First-principles data

r2SCAN + spin-orbit coupling gives allabogdanite (diiron phosphide) in Pnma a magnetic anisotropy constant of 0.80 MJ/m³, a magnetic hardness parameter of 0.94, a bound on the energy product of 229 kJ/m³ and a spin magnetisation of 1.07 T. In experiments on Fe2P (P-62m), the saturation moment per atom is 0.98 μB (single crystal, 4.2 K, magnetization along the principal axes). In experiments on Fe2P (hexagonal, P-62m), the magnetic anisotropy constant is 2.3 MJ/m³ (4.2 K). r2SCAN + spin-orbit coupling gives Na3Ti2VSe6 in C2/m a magnetic anisotropy constant of 0.021 MJ/m³, a magnetic anisotropy energy of 0.011 meV per magnetic atom and a spin magnetisation of 0.18 T.